DFT results

MgZn<sub>2</sub>O<sub>3</sub> [I4/mmm] by HSE06 hybrid DFT => calculated E<sub>g</sub> 3.4 eV; vs lab value: MgZn2O3 (alloy, P63mc): band gap = 3.99 eV (film, optical transmission)
Co<sub>10</sub>SiGe [C2/m] by r2SCAN meta-GGA => calculated E<sub>g</sub> 0.0 eV